crystal; space group; case; experimental value; theory; remark; result
Pd2Sn; P63/mmc, hexagonal; -; Pd2Sn (C37, Pnma): band gap = 0 eV (a metal, no gap); DFT (PBEsol); -; theoretical electronic band gap 0.0 eV
PdBi2; Fm-3m, cubic; -; -; r2SCAN+rVV10; -; "unscreened plasma energy of the conduction electrons 5.86 eV; lowest plasmon energy 14.24 eV; plasmonic figure of merit −ε′/ε″ at 633 nm 0.35; solar absorptance α_s (opaque) 28 %; luminous transmittance of a 10 nm thick film 18 %; average interband ε₂ between 800 and 2500 nm 50"
InRhO3 perovskite; -; -; -; DFT (r2SCAN); -; "frequency of the strongest IR mode 599 cm^-1; infrared intensity I_IR of the strongest IR-active phonon 504 km/mol; total integrated IR intensity 2668 km/mol; highest longitudinal-optic (LO) polar mode frequency 691 cm^-1"
Fe5Zn2Al; I4/mmm, tetragonal; -; -; DFT (r2SCAN); -; "Al quadrupolar coupling magnitude 1.22 MHz; highest pure quadrupole resonance frequency of aluminum 0.367 MHz"
CaScZn10; Pmmm; -; -; DFT (r2SCAN); -; "ħω_p 5.07 eV; v_F,rms 7.13 ×10⁵ m/s; product of resistivity and mean free path 14.5 ×10⁻¹⁶ Ω m²; lowest plasma frequency ω_p 4.42 eV; maximum plasma frequency 5.80 eV; resistivity–mean free path product along the best axis 12.1 ×10⁻¹⁶ Ω m²"
CrCoNiGa; F-43m, cubic; -; -; DFT (r2SCAN); -; "ε′(633 nm) 16; ε_2 at 633 nm 32"
Ca2BiAlO6; P21/c, monoclinic; -; -; DFT (r2SCAN); -; "electron occupation of the 6s subshell per bismuth atom 0.9; occupied Bi 6s band center relative to the valence band maximum -8.70 eV; electron occupation of the 6p subshell per bismuth atom 1.2; occupied Bi 6p band center relative to the valence band maximum -3.98 eV; electron occupation of the 3p subshell per aluminum atom 0.7; occupied Al 3p band center relative to the valence band maximum -3.26 eV"
TiMn2GaC2; P63/mmc, hexagonal; -; -; DFT (r2SCAN); metallic, and in good metals electrons carry most of the heat; "K/G 1.43; speed of longitudinal sound waves 7.12 km/s; speed of sound (transverse waves) 4.28 km/s; average speed of sound 4.74 km/s; Debye temperature (Θ_D) 634 K; κ_min 1.8 W m⁻¹ K⁻¹"
KYMo2O8; P-3m1, trigonal; -; -; DFT (r2SCAN); -; "basal-plane hole effective mass 3.3 m_e; effective mass of holes in the c direction 5.8 m_e"
Nb2Ni9Ag; P4/mmm, tetragonal; -; -; DFT (r2SCAN); -; magnetic moment per atom 0.0 μB/atom
Gd2IrO6; P212121; -; -; DFT (r2SCAN); -; ΔE to next VB (same spin) 0.00 eV
Fm-3m Ag(100)/Pbcm PbO(100) interface; -; -; Ag on PbO: Schottky barrier for electrons = 0.95 eV (300 K); r2SCAN+rVV10 with HSE06 band edges; this method failed a lab check: a barrier's change between two metals on one substrate; "Φ_Bn 0.798 eV; Φ_Bp 2.10 eV"
P43212 Y2Ge2O7(001)/Fm-3m PbSe(100); -; -; -; r2SCAN+rVV10; -; shortest interatomic distance across the interface 2.29 Å
HfAgGa; P-6m2, hexagonal; -; -; DFT (r2SCAN); -; "V_zz at the Hf nucleus -26.8 ×10²¹ V/m²; asymmetry parameter of the electric field gradient at Hf 0.00; Hf quadrupolar coupling magnitude 2183 MHz; highest pure quadrupole resonance frequency of hafnium 468 MHz; V_zz at the Ag nucleus 8.92 ×10²¹ V/m²; asymmetry parameter of the electric field gradient at Ag 0.00"
ScV2Fe9; R-3m, rhombohedral; -; -; DFT (r2SCAN); -; "average Bader charge of Sc 1.60 e; average Bader charge of V 0.88 e; average Bader charge of Fe -0.37 e"
KSr2UO5; Immm, orthorhombic; -; -; r2SCAN+U; -; "ΔE_hull 50 meV/atom; ρ_calc 5.48 g/cm^3"
Mg3Ni2Cu; Cmmm, orthorhombic; -; -; DFT (r2SCAN); -; DOS(E_F) 0.45 per eV per atom
VPd2Pt9; P4/mmm, tetragonal; -; -; DFT (r2SCAN); -; ΔH_f -0.2 eV/atom
YAg; Cmcm; -; YAg (Pm-3m): volume = 23.52 Å³/atom (diffraction); optB88-vdW; -; V/N 25 Å^3/atom
Zn2AlTaN4; I-4, tetragonal; temperature: 300; -; hybrid DFT (HSE06); -; "maximum directional lattice thermal conductivity κ_lat at T = 300 K (BTE with HSE06 force constants) 45.13 W m⁻¹ K⁻¹; direction-averaged LTC in the isotopically pure limit at 300 K (phonon BTE at the HSE06 level) 45.86 W m⁻¹ K⁻¹; Γ_4ph/Γ_total of heat-carrying modes (300 K, BTE, HSE06) 5.0 %; thermal-conductivity-weighted median phonon mean free path at 300 K from HSE06 BTE calculations 234.8 nm; κ_L along a at 300 K (HSE06, BTE) 44.04 W m⁻¹ K⁻¹; HSE06 phonon thermal conductivity in the b direction at 300 K from Boltzmann transport theory 44.04 W m⁻¹ K⁻¹"
ordered Al0.4In0.6P0.8Sb0.2; R3m, rhombohedral; -; -; SevenNet-l3i5 (machine-learned potential); without LO-TO splitting; highest optical phonon frequency at Γ 397 cm^-1
zinc blende GaAs; F-43m, cubic; S_As–V_As pair; -; hybrid DFT (HSE06); "S_As–v_As(-1) can rearrange into a lower defect; the host may rearrange around S_As–v_As(-1); S_As–v_As can rearrange into a lower defect; v_As can rearrange into a lower defect"; complex binding energy for S_As¹⁺ + V_As¹⁻ + e⁻ → (S_As–V_As)¹⁻ (positive = bound) 0.61 eV
ordered In0.5Ga0.5As0.25Sb0.75; P3m1, trigonal; (11-20) face, film 8.8 angstroms in thickness; -; DFT-LDA; -; surface electron affinity χ 4.0 eV
tungsten-iron-aluminum glass (54 at.% W, 38 at.% Fe and 8 at.% Al); -; -; -; DFT (r2SCAN); a learned potential made the glass; "volumetric mass density 14.191 g/cm^3; mean number of nearest neighbours 12.673; average bond length d_avg 2.747 Å; formation energy 0.304 eV/atom"
Rb2ZrI4Br2; I4/mmm, tetragonal; -; -; r2SCAN+rVV10; -; "dE_g/dP -66.4 meV/GPa; theoretical derivative of the band gap with respect to ln V 0.98 eV; theoretical a_V (lowest direct gap) 1.14 eV; bulk modulus (K) 14.8 GPa"
Ba6AsSe2I3; C2/m, monoclinic; -; -; r2SCAN+rVV10; -; "average Bader charge of Ba 1.29 e; average Bader charge of As -1.96 e; average Bader charge of Se -1.53 e; average Bader charge of I -0.91 e"
SnGeTe3; P-31m, trigonal; at 300 kelvin; -; r2SCAN+rVV10; -; "median free path ℓ of the phonons that carry heat 30 nm; median group speed of heat-conducting phonon modes 1.5 km/s; median relaxation time of heat-carrying phonons 16 ps"
C12H20O4; P21, monoclinic; -; -; r2SCAN+rVV10; -; bulk modulus B_0 12 GPa
Cd2Sc3AlO8; R-3m; -; -; hybrid DFT (HSE06); -; theoretical electronic band gap 4.1 eV
Cr2GeC; R-3m, rhombohedral; -; -; DFT (r2SCAN); -; "L* 78; CIELAB red-green coordinate a* 3; CIE b* 3; CIE 1976 a,b chroma 4"
Pd2IrTe4; C2/m, monoclinic; -; -; DFT (r2SCAN); -; "average Bader charge of Pd -0.11 e; average Bader charge of Ir -0.37 e; average Bader charge of Te 0.15 e"
Pnma TiSi(210)/Aea2 Si2CN4(100); -; -; -; r2SCAN+rVV10; -; "shortest interatomic distance across the interface 1.83 Å; interface dipole (ID) -0.31 eV"